## MgCs2Ge3Se8 (#19)
AM05 results
lattice constant a: 7.731 Å
lattice constant b: 13.867 Å
lattice constant c: 17.895 Å
measured: a = 7.663, b = 12.724, c = 17.772 Å (293 K, diffraction, on the paper's own axes)

## Zn5Pb2S4Se3 (#160)
PET-MAD-S 1.6 (machine-learned potential) results
remark: without LO-TO splitting
highest zone-center phonon: 325 cm-1